1. SrLa2TiO6 (No. 148): SevenNet-l3i5 (machine-learned potential) elastic constant C44 34.67 GPa, Poisson's ratio (Hill average) 0.278, longitudinal speed of sound in a polycrystal 5.108 km/s, transverse speed of sound in a polycrystal 2.833 km/s, elastic Debye temperature 380.1 K
2. Pd8Sn (No. 139): SevenNet-l3i5 (machine-learned potential) elastic constant C44 61.66 GPa, Poisson's ratio (Hill average) 0.376, longitudinal speed of sound in a polycrystal 4.375 km/s, transverse speed of sound in a polycrystal 1.948 km/s, elastic Debye temperature 259.6 K
3. Co2MnPd (No. 129): PET-OMat-S (machine-learned potential) elastic constant C44 115.1 GPa, Poisson's ratio (Hill average) 0.291, longitudinal speed of sound in a polycrystal 5.186 km/s, transverse speed of sound in a polycrystal 2.814 km/s, elastic Debye temperature 402.7 K
4. GaPTe2 (No. 166): PET-OMat-S (machine-learned potential) elastic constant C44 41.77 GPa, Poisson's ratio (Hill average) 0.306, longitudinal speed of sound in a polycrystal 3.945 km/s, transverse speed of sound in a polycrystal 2.084 km/s, elastic Debye temperature 238.1 K
5. LiMgPtSb (No. 216): BLYP elastic constant C44 26.35 GPa, Poisson's ratio (Hill average) 0.401, longitudinal speed of sound in a polycrystal 3.482 km/s, transverse speed of sound in a polycrystal 1.414 km/s, elastic Debye temperature 180.0 K
6. Hf2PdAg (No. 123): MACE-MPA-0 (machine-learned potential) elastic constant C44 48.29 GPa, Poisson's ratio (Hill average) 0.404, longitudinal speed of sound in a polycrystal 3.579 km/s, transverse speed of sound in a polycrystal 1.434 km/s, elastic Debye temperature 180.8 K
7. W4C3 (No. 160): PET-OMat-S (machine-learned potential) elastic constant C44 123.5 GPa, Poisson's ratio (Hill average) 0.347, longitudinal speed of sound in a polycrystal 5.535 km/s, transverse speed of sound in a polycrystal 2.680 km/s, elastic Debye temperature 398.8 K
8. Hf2GeN (P63/mmc): SevenNet-0 (machine-learned potential) elastic constant C44 57.14 GPa, Poisson's ratio (Hill average) 0.335, longitudinal speed of sound in a polycrystal 4.060 km/s, transverse speed of sound in a polycrystal 2.024 km/s, elastic Debye temperature 271.4 K
9. Hf3C2N (No. 139): SevenNet-l3i5 (machine-learned potential) elastic constant C44 142.8 GPa, Poisson's ratio (Hill average) 0.246, longitudinal speed of sound in a polycrystal 5.992 km/s, transverse speed of sound in a polycrystal 3.478 km/s, elastic Debye temperature 497.5 K
10. Y2PdAg (No. 123): PET-OMAD-S (machine-learned potential) elastic constant C44 32.98 GPa, Poisson's ratio (Hill average) 0.336, longitudinal speed of sound in a polycrystal 3.989 km/s, transverse speed of sound in a polycrystal 1.981 km/s, elastic Debye temperature 236.8 K
11. CdInGaSiO6 (R3): DFT (PBEsol) elastic constant C44 54.28 GPa, highest zone-centre vibration of the computed cell 698.1 cm⁻¹, energy of mixing from CdIn2SiO6 and CdGa2SiO6 in the R3 structure -21.04 meV/atom, Poisson's ratio (Hill average) 0.335, longitudinal speed of sound in a polycrystal 6.558 km/s, transverse speed of sound in a polycrystal 3.267 km/s
12. ZnCdC2N4 (No. 166), 1/1 superlattice: DFT (PBEsol) elastic constant C44 10.67 GPa, median energy of the optical transitions 6.532 eV, Poisson's ratio (Hill average) 0.397, longitudinal speed of sound in a polycrystal 5.556 km/s, transverse speed of sound in a polycrystal 2.292 km/s, elastic Debye temperature 339.3 K
13. AuCu5Al2 (No. 139): MACE-MPA-0 (machine-learned potential) elastic constant C44 76.82 GPa, Poisson's ratio (Hill average) 0.346, longitudinal speed of sound in a polycrystal 4.722 km/s, transverse speed of sound in a polycrystal 2.289 km/s, elastic Debye temperature 323.0 K
14. hexagonal Y2O3 (No. 164): BLYP elastic constant C44 69.91 GPa, Poisson's ratio (Hill average) 0.364, longitudinal speed of sound in a polycrystal 5.891 km/s, transverse speed of sound in a polycrystal 2.721 km/s, elastic Debye temperature 376.0 K; vs measured: Y2O3 (Ia-3): Poisson's ratio 0.298 (293 K), longitudinal speed of sound 6.876 km/s (polycrystal, 99.99% dense, ultrasonic pulse-echo), transverse speed of sound 3.67 km/s (polycrystal, 99.99% dense, ultrasonic pulse-echo); Y2O3 (bixbyite, Ia-3): Debye temperature 460 K
15. Fr2TlAlF6 (No. 225): DFT (PBEsol) elastic constant C44 13.28 GPa, Poisson's ratio (Hill average) 0.331, longitudinal speed of sound in a polycrystal 2.975 km/s, transverse speed of sound in a polycrystal 1.496 km/s, elastic Debye temperature 187.9 K
16. MgYZnGe2 (No. 156): MACE-MPA-0 (machine-learned potential) elastic constant C44 32.62 GPa, Poisson's ratio (Hill average) 0.279, longitudinal speed of sound in a polycrystal 4.881 km/s, transverse speed of sound in a polycrystal 2.702 km/s, elastic Debye temperature 319.1 K
17. Ta2CoAl3 (No. 166): EAM (force field) (remark: doubtful: it relaxed to a cell whose proportions differ from the given one's by over 8%) elastic constant C44 34.60 GPa, Poisson's ratio (Hill average) 0.368, longitudinal speed of sound in a polycrystal 4.489 km/s, transverse speed of sound in a polycrystal 2.050 km/s, elastic Debye temperature 273.1 K
18. Lu2Al2GaN5 (No. 166): SevenNet-l3i5 (machine-learned potential) elastic constant C44 82.85 GPa, Poisson's ratio (Hill average) 0.346, longitudinal speed of sound in a polycrystal 6.010 km/s, transverse speed of sound in a polycrystal 2.914 km/s, elastic Debye temperature 443.2 K
19. LuInB2O6 (No. 148): MACE-MPA-0 (machine-learned potential) elastic constant C44 61.76 GPa, Poisson's ratio (Hill average) 0.301, longitudinal speed of sound in a polycrystal 6.144 km/s, transverse speed of sound in a polycrystal 3.277 km/s, elastic Debye temperature 488.6 K
20. Mg2Cd3SeTe4 (No. 160): MACE-MPA-0 (machine-learned potential) elastic constant C44 10.36 GPa, Poisson's ratio (Hill average) 0.341, longitudinal speed of sound in a polycrystal 3.303 km/s, transverse speed of sound in a polycrystal 1.623 km/s, elastic Debye temperature 166.7 K
21. body-centered cubic Li: vdW-DF3-opt2 (remark: from a calculation that gave no moduli) elastic constant C44 11.1 GPa, elastic constant C66 11.1 GPa; vs measured: C44 10.8 GPa (bcc, 78 K)
22. Ta6HfRu (No. 139): PET-MAD-S 1.6 (machine-learned potential) elastic constant C44 67.87 GPa, Poisson's ratio (Hill average) 0.336, longitudinal speed of sound in a polycrystal 3.895 km/s, transverse speed of sound in a polycrystal 1.937 km/s, elastic Debye temperature 248.3 K
23. RuAuCd2In2 (P4/mmm): DFT (PBEsol) elastic constant C44 19.73 GPa, Poisson's ratio (Hill average) 0.391, longitudinal speed of sound in a polycrystal 3.446 km/s, transverse speed of sound in a polycrystal 1.460 km/s, elastic Debye temperature 176.0 K
24. Hg3ZnSe2Te2 (No. 160): DFT-LDA elastic constant C44 15.50 GPa, Poisson's ratio (Hill average) 0.375, longitudinal speed of sound in a polycrystal 3.385 km/s, transverse speed of sound in a polycrystal 1.514 km/s, elastic Debye temperature 166.1 K
25. tetragonal double perovskite Ba2YTaO6: DFT (PBEsol) elastic constant C44 39.33 GPa, Poisson's ratio (Hill average) 0.307, longitudinal speed of sound in a polycrystal 5.693 km/s, transverse speed of sound in a polycrystal 3.006 km/s, elastic Debye temperature 407.4 K
26. SrEu4Ag5 (No. 123), at the lattice parameters of SrCa4Ag5: PET-OMat-S (machine-learned potential) elastic constant C44 22.65 GPa, Poisson's ratio (Hill average) 0.337, longitudinal speed of sound in a polycrystal 2.907 km/s, transverse speed of sound in a polycrystal 1.441 km/s, elastic Debye temperature 161.1 K
27. Sr3Al3Si2VO14 (No. 150): CHGNet 0.3.0+D3(BJ) (machine-learned potential) elastic constant C44 47.64 GPa, Poisson's ratio (Hill average) 0.319, longitudinal speed of sound in a polycrystal 6.213 km/s, transverse speed of sound in a polycrystal 3.200 km/s, elastic Debye temperature 460.7 K
28. NbRhPb (No. 216): DFT (PBEsol) elastic constant C44 54.61 GPa, Poisson's ratio (Hill average) 0.345, longitudinal speed of sound in a polycrystal 4.586 km/s, transverse speed of sound in a polycrystal 2.230 km/s, elastic Debye temperature 275.2 K
29. Hf3Fe2Ni (No. 123): MACE-MPA-0 (machine-learned potential) elastic constant C44 53.49 GPa, Poisson's ratio (Hill average) 0.302, longitudinal speed of sound in a polycrystal 4.146 km/s, transverse speed of sound in a polycrystal 2.209 km/s, elastic Debye temperature 294.0 K
30. Mn4Co3Ni (No. 123): MACE-MPA-0 (machine-learned potential) elastic constant C44 134.6 GPa, Poisson's ratio (Hill average) 0.268, longitudinal speed of sound in a polycrystal 6.141 km/s, transverse speed of sound in a polycrystal 3.456 km/s, elastic Debye temperature 498.9 K
31. Mg2AlNbO6 (No. 146): MACE-MPA-0 (machine-learned potential) elastic constant C44 76.30 GPa, Poisson's ratio (Hill average) 0.285, longitudinal speed of sound in a polycrystal 8.217 km/s, transverse speed of sound in a polycrystal 4.506 km/s, elastic Debye temperature 683.2 K
32. Sr4CaO5 (I4/m): rigid-ion Morse (force field) elastic constant C44 30.85 GPa, Poisson's ratio (Hill average) 0.268, longitudinal speed of sound in a polycrystal 5.446 km/s, transverse speed of sound in a polycrystal 3.064 km/s, elastic Debye temperature 400.2 K